First-principles data

crystal	symmetry	case	measured	method	remark	result
MgB12C2	Imma	C vacancy	-	HSE06	-	charge-state transition level (2+/+) referenced to the VBM 0.25 eV; charge-state transition level (2+/+) under the CBM 2.69 eV; charge-state transition level (+/0) referenced to the VBM 0.71 eV; charge-state transition level (+/0) under the CBM 2.23 eV; charge-state transition level (0/−) referenced to the VBM 1.59 eV; charge-state transition level (0/−) under the CBM 1.35 eV
Co$_2$As (dicobalt arsenide)	P$\bar{6}$2m	-	Co2As (phase not stated): formation enthalpy = -13.5 kcal/mol (298 K)	r²SCAN	-	ΔE$_f$ 0.0 eV per atom
Na$_2$SiO$_3$ (sodium metasilicate)	Cmc2$_1$	-	-	r²SCAN	signs depend on the cell's orientation	piezoelectric matrix element d$_{15}$ (strain-charge form) 2.7 pC/N; piezoelectric matrix element d$_{24}$ (strain-charge form) 1.9 pC/N; piezoelectric matrix element d$_{31}$ (strain-charge form) 1.3 pC/N; piezoelectric matrix element d$_{32}$ (strain-charge form) 3.1 pC/N; piezoelectric matrix element d$_{33}$ (strain-charge form) -5.7 pC/N
Mg$_5$AgIn$_4$	P4/mmm	-	-	r²SCAN	-	product of resistivity and electron mean free path along the least favourable axis 11.5 ×10⁻¹⁶ Ω m²
Sc2Mg2Pt	I4/mmm	-	-	r²SCAN	-	ρ 5.26 g/cm³; energy relative to competing phases 66 meV atom⁻¹; cohesive energy E$_c$ 3.99 eV per atom; total DOS at the Fermi energy 0.46 per eV per atom
Y2H2Br3Cl	P3m1	-	-	r²SCAN+rVV10	-	convex hull distance ΔE$_{hull}$ 1 meV atom⁻¹; cohesive energy E$_c$ 4.23 eV per atom; ρ 4.41 g/cm³
BeCu2Cl4	I-42m	at 8 GPa	-	PBEsol	-	min. optical phonon freq. at Γ (imag. as negative) 58.69 1/cm
Y$_6$MgRh$_2$	Immm	-	-	r²SCAN	-	density of states at the Fermi level 0.97 per eV per atom
K$_4$RhO$_4$	C2/m	-	-	r²SCAN	-	magnetic moment per atom 0.0 μB per atom
Rh$_6$Zn$_5$In	Immm	-	-	r²SCAN	-	CIELAB lightness 76; a* -3; b* value -1; CIELAB chroma C* 3
MgRh6P4	P-6m2	-	-	r²SCAN	-	T$_c$ (μ* = 0.10) 2.0 K; T$_c$ (μ* = 0.16) 0.60 K
BaCdAsF	P4/nmm	-	-	r²SCAN+SOC	-	electrical conductivity per relaxation time σ/τ of the undoped material at 600 K 3.9e-05 ×10¹⁸ per Ω m s; electrical conductivity per relaxation time σ/τ of the undoped material at 900 K 0.0037 ×10¹⁸ per Ω m s
η-Ti$_4$Ni$_2$O	-	-	-	r²SCAN	-	C11 300 GPa; C12 106 GPa; C44 101 GPa
double perovskite Ca2CoWO6	-	-	-	r²SCAN+U	-	cobalt 3d occupation number per atom 7.2; band center ε_3d − E$_{VBM}$ of occupied Co states -2.52 eV; tungsten 5d occupation number per atom 3.0; band center ε_5d − E$_{VBM}$ of occupied W states -4.91 eV; oxygen 2p occupation number per atom 5.1; band center ε_2p − E$_{VBM}$ of occupied O states -2.95 eV
Cd$_3$ZnS$_3$Te	P3m1	at 4 GPa	-	HSE06	-	a 4.087 Å; c-axis lattice parameter 13.62 Å; ρ 5.279 g/cm³; average nearest-neighbor distance 2.466 Å; minimum distance from Cd to its nearest neighbors 2.478 Å; maximum distance from Cd to its first-shell neighbors 2.751 Å
ScNi$_4$Sn	F$\bar{4}$3m	Mössbauer hyperfine parameters of 119Sn	-	r²SCAN	-	δ$_{IS}$ (Sn, rel. to CaSnO$_3$ or SnO$_2$) 1.50 mm/s; electric quadrupole splitting at the tin nucleus 0.00 mm/s
Al$_7$BN$_8$	Cm	antisite N on the Al sublattice, site 4b at 0.26 0.25 0.51, in the growth that favours it most	-	r²SCAN with HSE06 band edges	further charges may be stable	formation energy (charge +2, Fermi level at VBM) 3.58 eV; formation energy (charge +1, Fermi level at VBM) 5.50 eV; formation energy (charge 0, Fermi level at VBM) 8.02 eV; formation energy (charge -1, Fermi level at VBM) 10.77 eV; formation energy (charge -2, Fermi level at VBM) 15.08 eV
Ca$_2$GaSn	P2$_1$/m	-	-	r²SCAN	-	interband ε$_2$ at 0.5 eV 3.4; interband ε$_2$ at 0.75 eV 4.4; interband ε$_2$ at 1 eV 7.2; interband ε$_2$ at 1.25 eV 12; interband ε$_2$ at 1.5 eV 14; interband ε$_2$ at 2 eV 20
CsHoZnSe$_3$	Cmcm	at 300 K	-	r²SCAN+rVV10	-	lattice thermal conductivity along the a axis within a single 100 nm grain 2.1 W/(m·K); κ$_L$ along b in a single 100 nm grain 0.51 W/(m·K); lattice contribution to the thermal conductivity along c within one grain of size 100 nm 1.2 W/(m·K)
Ba$_3$Ca$_2$Sb$_3$	P6$_3$/mcm	-	-	HSE06	-	calculated smallest direct band-gap energy E$_g$,dir 0.17 eV; calculated E$_g$^SOC 0.14 eV
La$_4$Ir$_2$Au	R$\bar{3}$m	-	-	r²SCAN+rVV10	-	C11 82.0 GPa; C12 32.5 GPa; C13 25.9 GPa; C33 38.8 GPa; C44 12.7 GPa; C14 6.5 GPa
Zn$_4$P$_2$BrCl	I$\bar{4}$2m	-	-	r²SCAN+rVV10	-	modulus of rigidity 24 GPa; Young's modulus (Y) 63 GPa
Ra$_3$CoTa$_2$O$_9$	P$\bar{3}$m1	-	-	r²SCAN+U	-	calculated smallest direct band-gap energy E$_g$,dir 3.18 eV; calculated E$_g$^SOC 3.05 eV
trirutile cobalt tantalate	-	-	-	PBE+D3	D3 may have made this false	spin magnetic moment μ$_S$ on the cobalt atom 2.48 μB
Rh$_3$(AsO$_4$)(PO$_4$)$_2$	Cmcm	-	-	r²SCAN	-	bulk elastic modulus 135 GPa
Sr$_2$CuAu$_3$As$_4$	P$\bar{4}$m2	-	-	r²SCAN	-	electric field gradient V$_{zz}$ at Sr 1.26 ×10²¹ V/m²; quadrupole asymmetry parameter for strontium 0.02; abs(C$_Q$) for Sr 9.29 MHz; position of the highest-frequency peak in the strontium NQR spectrum 1.55 MHz; electric field gradient V$_{zz}$ at Cu 0.07 ×10²¹ V/m²; quadrupole asymmetry parameter for copper 0.00
TlAlCr2O8	C2/m	-	-	r²SCAN	-	average volume of thallium atoms by Bader partitioning 28.4 Å3; average volume of aluminum atoms by Bader partitioning 3.2 Å3; average volume of chromium atoms by Bader partitioning 7.2 Å3; average volume of oxygen atoms by Bader partitioning 16.0 Å3
HfTiZr4Ga4	P4/m	-	-	HSE06	-	volume per atom 19 Å^3/atom
As$_4$Se$_3$ (tetraarsenic triselenide)	R$\bar{3}$m	-	-	r²SCAN+SOC	The undoped crystal's own electrons and holes change the coefficient by 10 μV/K or more up to 10¹⁹ per cm³ at 300 K, up to 10²⁰ at 600 K and up to 10²⁰ at 900 K, and the second set's often at heavier doping and lower temperature too. Those values, of which some even have their sign reversed, hang on the gap, and on giving electrons and holes the same relaxation time. r2SCAN usually makes a gap too narrow. HSE06 gives these bands a gap of 0.14 eV	electrical conductivity per relaxation time σ/τ of the undoped material at 300 K 1.5 ×10¹⁸ per Ω m s; electrical conductivity per relaxation time σ/τ of the undoped material at 600 K 7.0 ×10¹⁸ per Ω m s; electrical conductivity per relaxation time σ/τ of the undoped material at 900 K 14 ×10¹⁸ per Ω m s
MoP (molybdenum phosphide)	Pnma	-	MoP (WC-type hexagonal, P-6m2): bulk modulus = 213 GPa (powder, 300 K, high-pressure synchrotron XRD)	r²SCAN	-	bulk elastic modulus 202 GPa
NaCl-type rubidium hydride	-	-	volume = 27.35 Å³/atom (298 K, diffraction)	PBEsol+D3(BJ)	-	volume per atom 24 Å^3/atom
LaV$_3$O$_9$	P2$_1$/m	-	-	r²SCAN shifted to the HSE06 gap	-	n(589 nm) nearly ⊥ ab 2.13; refractive index for 589 nm light polarised parallel to the b-axis 2.15; index of refraction at 589 nm along a principal axis tilted 3° from a 2.28